Simulation summary

At the DFT (r2SCAN) level, HfZrRuZn in I4/mmm shows an average volume per atom of 17.6 Å3/atom.
According to DFT (r2SCAN), V4CrMn5 in P4/mmm has an average volume per atom of 13.5 Å3/atom.
At the DFT-PBEsol level, CoPd4Ni2Cu in P4mm (ε_biax = -1% in the (001) plane) shows an average volume per atom of 12.7 Å3/atom.
At the r2SCAN+rVV10 level, Ti2SSeTe2 in P3m1 (ε_biax = -3.6% in the (0001) plane) shows an average volume per atom of 23.0 Å3/atom.
At the SCAN+rVV10 level, Cd2HgC3N6 in C2/m shows an average volume per atom of 13.3 Å3/atom.
According to rev-vdW-DF2, Ti4S2Se5Te in P3m1 has an average volume per atom of 21.5 Å3/atom.
According to DFT (r2SCAN), CaPb3Dy2Ta2O12 in Pc has an average volume per atom of 14.3 Å3/atom.
At the DFT (r2SCAN) level, FeCo2PtN in P4/mmm shows an average volume per atom of 11.1 Å3/atom.
At the rVV10 level, YHCl2 in P63/mmc (-0.5% axial strain in the [1-100] direction) shows an average volume per atom of 19.6 Å3/atom.
According to GAM, Ba2SrMg2Bi4 in C2/m (remark: doubtful: it relaxed to a cell whose proportions differ from the given one's by over 8%) has an average volume per atom of 37.0 Å3/atom.
According to DFT-PBEsol, Pb2CPNIBr in Pm has an average volume per atom of 28.0 Å3/atom.
At the hybrid DFT (HSE06) level, HfV3S6 in R-3 shows an average volume per atom of 19.5 Å3/atom.
At the DFT (r2SCAN) level, Ba2Au3Ga4Ge in P-4m2 shows an average volume per atom of 22.7 Å3/atom.
At the DFT (r2SCAN) level, CaRh2Ga in P63/mmc shows an average volume per atom of 17.4 Å3/atom.
At the DFT (r2SCAN) level, NiFeN in P4/mmm shows an average volume per atom of 9.7 Å3/atom.
According to DFT (r2SCAN), MgSiO3 in Pbcn has an average volume per atom of 10.8 Å3/atom. In the lab, MgSiO3 (Pbcn) shows a volume of 10.76 Å³/atom (298 K, diffraction).